Calculated properties

With HSE06, we obtain for In2Al5As6Sb (R3m, No. 160) a calculated minimum vertical band gap of 0.359 eV.
With HISS+SOC, we obtain for Sr2BaPbTe4 (P2/m) a calculated minimum vertical band gap of 2.298 eV.
Calculations on Sc2Se3 (Fddd, No. 70) (+1.5% uniaxial strain along [001]) with HSE12s yield a calculated minimum vertical band gap of 1.548 eV. When unstrained Sc2Se3 (Fddd) is measured, the band gap is 2.13 eV.
Calculations on MgY2HfO6 (R-3, No. 148) with LDA yield a calculated minimum vertical band gap of 4.362 eV.
Calculations on CdO (I4/m) with HSE06 yield a calculated minimum vertical band gap of 1.616 eV. In experiments on CdO (rocksalt, Fm-3m), the smallest direct gap is 2.3 eV (optical band gap).
Calculations on beta-InSe (+1% uniaxial strain along [11-20], other dimensions held) with HSE06+D3 yield a calculated minimum vertical band gap of 1.191 eV. As measured, unstrained InSe (P63/mmc) has a band gap of 1.34 eV (12 K, photoluminescence).
With HSE06, we obtain for Ga3AlAs2Sb2 (P3m1, No. 156) a calculated minimum vertical band gap of 0.225 eV.
With HSE06+D3(BJ), we obtain for Zr2TiS2Se4 (P3m1) a calculated minimum vertical band gap of 0.619 eV.